Calculated properties

Cr replacing Fe (Cr_Fe) (site 2 of 2) in MnFe3Al4 (space group P4/mmm) (1 of 12 replaced) was studied in DFT-PBEsol, where its substitution energy equals 0.89 eV.
tetragonal EuVO4 (space group I41/amd) was studied in DFT-PBE, where its ΔEf equals -2.74 eV atom⁻¹.
Within DFT-r2SCAN, YPd9Zn2 (space group P4/mmm) is found to have an ε2 at 3 eV excluding the intraband (Drude) term of 11 and an ε2 at 5 eV excluding the intraband (Drude) term of 6.8.
Within DFT-r2SCAN, Sc2MnIr5B2 (space group P4/mbm) is found to have a Fermi-level DOS projected onto Sc 3d orbitals (per eV per Sc atom) of 0.21, a Fermi-level DOS projected onto Mn 3d orbitals (per eV per Mn atom) of 0.28, a Fermi-level DOS projected onto Ir 5d orbitals (per eV per Ir atom) of 0.31 and a Fermi-level DOS projected onto B 2p orbitals (per eV per B atom) of 0.10.
Within r2SCAN+rVV10 with HSE06 band edges, the trigonal Ta2C(10-10)/rhombohedral Ga2O3(10-11) contact (remark: this method failed a lab check: a barrier's change between two metals on one substrate) is found to have a Schottky barrier height for electrons of 0.35 eV and a Schottky barrier height for holes of 4.29 eV.
Within DFT-r2SCAN, Hf3Pd4Bi2Sb2 (space group I-42m) (at T = 600 K) is found to have a cutoff frequency for 50% of the phonon heat transport of 34 1/cm and a cutoff frequency for 90% of the phonon heat transport of 83 1/cm.
CoNi4Zn2Si8 (space group I4/m) (spin-orbit: if heavy) was studied in r2SCAN with the coupling to phonons, where its linear specific heat coefficient γel (r2SCAN, incl. any SOC correction) equals 15.67 mJ/(mol K²).
LiNbO3-type MgTiO3 (space group R3c) was studied in DFT-r2SCAN, where its calculated band-gap energy equals 3.89 eV. Experiment gives MgTiO3 (R-3) a band gap of 3.7 eV (298 K).
Within DFT-HSE06, the (01-12) surface plane of Na2Hf(OH)6 (space group R-3) (H termination above O and Na, from the bulk band edges) is found to have a CBM depth below vacuum of -0.09 eV.
InMoO4 (space group C2/c) was studied in r2SCAN+U shifted to the HSE06 gap, where its static refractive index n(0) equals 2.37, its electronic part of the relative permittivity (εel) equals 5.61, its RI at 589 nm equals 2.55, its long-wavelength refractive-index anisotropy equals 0.186, its 589 nm birefringence equals 0.256 and its absorption threshold for vertical transitions at α = 1 μm⁻¹ equals 2.25 eV.
FeBi2PbO6 (space group R3) (ordered R3 structure with 42% unlike-atom pairs) was studied in DFT-r2SCAN, where its net magnetic moment μ equals 0.40 μB per atom.
Within r2SCAN+rVV10, FrBiS2 (space group R-3m) is found to have a hole effective mass in the ab plane of 0.83 m0 and a hole effective mass along the c axis of 1.6 m0.
Within DFT-r2SCAN, TiNbMoPd (space group P4mm) is found to have an absorption cross section per unit volume of a small sphere in water from 400 to 700 nm of 10 μm²/μm³ and an absorption cross section per unit volume of a small sphere in water from 700 to 1350 nm of 3.7 μm²/μm³.
ordered Hf0.5Ti1.5Zn (space group P4/mmm) was studied in DFT-r2SCAN, where its absorption cross section per unit volume of a small sphere in water from 400 to 700 nm equals 17 μm²/μm³ and its absorption cross section per unit volume of a small sphere in water from 700 to 1350 nm equals 4.8 μm²/μm³.
B1 PbTe was studied in DFT-r2SCAN, where its cell volume per atom equals 34.9 Å³ per atom. When PbTe (Fm-3m) is measured, the volume is 29.18 Å³/atom (diffraction).
C15H17Br2FeN2O3 (space group P-1) was studied in r2SCAN+rVV10, where its cell volume per atom equals 10.2 Å³ per atom.
A neutral Nd vacancy (V_Nd) in NdScSi (space group I4/mmm) (Nd-rich conditions) was studied in DFT-r2SCAN, where its defect formation energy (no ionic relaxation) equals 3.69 eV.
KLaReTcO6 (space group P21/m) was studied in DFT-HSE06, where its net magnetic moment μ equals 0.00 μB per atom.
Within DFT-r2SCAN, La3YO6 (space group R-3) (at T = 600 K) is found to have a lattice thermal conductivity (kL) of 3.7 W m-1 K-1, a monoisotopic lattice thermal conductivity of 3.7 W m-1 K-1, a κph with boundary scattering for 100 nm grains of 2.6 W m-1 K-1, a phonon thermal diffusivity of 1.6 mm²/s, a constant-volume heat capacity of 2.27 MJ/(m³ K) and a heat-capacity-weighted anharmonic linewidth-to-frequency ratio in percent of 5.0.
Within DFT-HSE06, CaZn2IrO6 (space group C2/c) is found to have a calculated minimum vertical gap between the valence and conduction bands of 1.88 eV.
tetragonal CuGaTe2(110) with a hexagonal NbB2(10-11) overlayer was studied in r2SCAN+rVV10, where its shortest nearest-neighbour distance across the interface equals 2.12 angstrom and its interface dipole potential equals -0.12 eV.
Within DFT-r2SCAN, Zr2Au3Al (space group Fmmm) is found to have an absorption cross section per unit volume of a small sphere in water from 400 to 700 nm of 15 μm²/μm³ and an absorption cross section per unit volume of a small sphere in water from 700 to 1350 nm of 4.3 μm²/μm³.
Within DFT-r2SCAN, ordered Hf0.5Ti0.5O2 (space group P21212) is found to have a Hf root mean square displacement (1D RMSD) at 298 K of 0.060 angstrom, a Ti root mean square displacement (1D RMSD) at 298 K of 0.071 angstrom and an O root mean square displacement (1D RMSD) at 298 K of 0.073 angstrom.
Within DFT-r2SCAN, VPt9Al2 (space group P4/mmm) is found to have a cell volume per atom of 14.7 Å³ per atom.
Mo4Al (space group I4/m) was studied in DFT-r2SCAN, where its unsigned quadrupole coupling constant (QCC) of Al equals 3.69 MHz and its highest Al NQR frequency equals 1.11 MHz.
Within DFT-r2SCAN, CaAuAl (space group Pnma) is found to have an axial strain εa (%) at a volume strain of 1% of 0.35, a relative change in lattice constant b (%) for a volume expansion of 1% of 0.29 and a percentage lattice strain Δc/c at 1% volume dilatation of 0.36.
Within r2SCAN+rVV10, orthorhombic Sr3Sn2O7(100) with a cubic Ag(100) overlayer (remark: this method failed a lab check: work of separation) is found to have a work of separation (WoS) of 0.763 J m-2.
K replacing Ba (K_Ba) in Ba8Al10O5(BO3)12 (space group P-1) (on the 2i (0.28, 0.45, 0.86) site) was studied in r2SCAN with HSE06 band edges (remark: further charges may be stable), where its N_unpaired (q = 0) equals 1 and its N_unpaired (q = -1) equals 0.00.
Zr2CoGe2 (space group C2/m) was studied in DFT-r2SCAN, where its cell volume per atom equals 16.8 Å³ per atom.
Within r2SCAN with HSE06 band edges, Ta2AlC on a CdTe(001) substrate (remark: this method failed its lab check) is found to have a Schottky barrier height for electrons of 0.51 eV and a Schottky barrier height for holes of 0.73 eV.
The (111) surface of V3Mo2B6 (space group Cmmm) was studied in DFT-r2SCAN, where its surface energy equals 2.89 J m-2.
The (011) surface plane of Zr6S (space group F222) was studied in DFT-r2SCAN, where its E_vac − EF equals 3.61 eV.